{"formula": "zinc-blende SiC", "xc": "HSE06", "volume per atom [Å³/atom]": 10.3, "expt.": "volume 10.35 Å³/atom (diffraction)"}
{"formula": "C₂₀H₃₆N₂O₄", "sg": "P-1", "xc": "r2SCAN+rVV10", "volume per atom [Å³/atom]": 8.1}
{"formula": "Rb4InU3O12", "sg": "I4/mmm", "xc": "r2SCAN+U", "volume per atom [Å³/atom]": 15.8}
{"formula": "InAsS4", "sg": "I-4", "xc": "HSE06", "volume per atom [Å³/atom]": 27.1}
{"formula": "Mg₃Ge₂", "sg": "P4₃2₁2", "xc": "r²SCAN", "volume per atom [Å³/atom]": 19.6}
{"formula": "InCd₂Rh₃", "sg": "P4/mmm", "xc": "MS0", "volume per atom [Å³/atom]": 16.2}
{"formula": "Rb3KZn2Pb2", "sg": "Pm", "xc": "r²SCAN", "volume per atom [Å³/atom]": 39.5}
{"formula": "CdTe", "xc": "r2SCAN0", "volume per atom [Å³/atom]": 34.9, "expt.": "volume 34.01 Å³/atom (diffraction)"}
{"formula": "Mg₃Ca₅Sr", "sg": "P6₃/mcm", "xc": "r²SCAN", "volume per atom [Å³/atom]": 36.6}
{"formula": "TaInBi₂O₇", "sg": "Imma", "xc": "HSE06", "volume per atom [Å³/atom]": 13.7}
{"formula": "RuBaN₃", "sg": "Pmc2₁", "xc": "PBEsol", "volume per atom [Å³/atom]": 17.7}
{"formula": "C26H26Cd2N4O10", "sg": "P-1", "xc": "r2SCAN+rVV10", "volume per atom [Å³/atom]": 9.6}
{"formula": "NaTlPb2Cl8", "sg": "P2/m", "xc": "r2SCAN+rVV10", "volume per atom [Å³/atom]": 28.9}
{"formula": "Sr3Al2(SeO3)6", "sg": "R-3c", "xc": "r²SCAN", "volume per atom [Å³/atom]": 14.5}
{"formula": "Pb₃PdSr", "sg": "I4mm", "xc": "HSE06", "volume per atom [Å³/atom]": 29.2}
{"formula": "SrMoP₂O₈", "sg": "P-1", "xc": "r2SCAN+U", "volume per atom [Å³/atom]": 13.6}
{"formula": "Sc2GaAlO6", "sg": "P31m", "xc": "HSE06+D3", "volume per atom [Å³/atom]": 10.3}
{"formula": "MoNbSe₄", "sg": "R3m", "case": "at 8 GPa", "xc": "rev-vdW-DF2", "volume per atom [Å³/atom]": 18.7}
{"formula": "C₁₀H₁₀Br₆IN₂P", "sg": "C2/m", "case": "at 3 GPa", "xc": "r2SCAN+D3(BJ)", "volume per atom [Å³/atom]": 13.7}
{"formula": "Al₅N₃Sb₂", "sg": "I4/mmm", "xc": "r²SCAN", "volume per atom [Å³/atom]": 15.6}
{"formula": "AuSiAs", "sg": "R3m", "case": "+3% uniaxial strain along [11-20]", "xc": "r2SCAN+SOC", "volume per atom [Å³/atom]": 23.0}
{"formula": "La3BiCu2O8", "sg": "P4mm", "xc": "r²SCAN", "volume per atom [Å³/atom]": 14.2}
{"formula": "Re₄Ge₇", "sg": "P-4c2", "xc": "r²SCAN", "volume per atom [Å³/atom]": 15.2}
{"formula": "Ga₄PtCsSi₂", "sg": "P4/mmm", "xc": "r²SCAN", "volume per atom [Å³/atom]": 23.0}
{"formula": "RbMnPu2Se4", "sg": "Cmcm", "xc": "r2SCAN+rVV10", "volume per atom [Å³/atom]": 28.3}
{"formula": "Au₉Pt₂Ni", "sg": "C2/m", "case": "+3% biaxial strain in the (001) plane", "xc": "HSE12", "volume per atom [Å³/atom]": 16.9}
{"formula": "Pd₃Cs₂", "sg": "R-3m", "xc": "r²SCAN", "volume per atom [Å³/atom]": 33.7}
{"formula": "CaBe2Ge2-type Ni₂SmAs₂", "xc": "r²SCAN", "volume per atom [Å³/atom]": 16.2}
{"formula": "ZrHfB", "sg": "P2/m", "xc": "PET-OMAD-S (machine-learned potential)", "volume per atom [Å³/atom]": 16.2}
{"formula": "Cr₂RbCl₆", "sg": "P-31m", "xc": "r2SCAN+U+rVV10", "volume per atom [Å³/atom]": 27.7}
{"formula": "BaAu2SiS3Se", "sg": "C2", "case": "C2 order with 40% unlike pairs", "xc": "PET-OMat-S (machine-learned potential)", "volume per atom [Å³/atom]": 26.3}
{"formula": "In2Ga3P3Se3", "sg": "Pmm2", "xc": "MACE-MPA-0 (machine-learned potential)", "volume per atom [Å³/atom]": 25.0}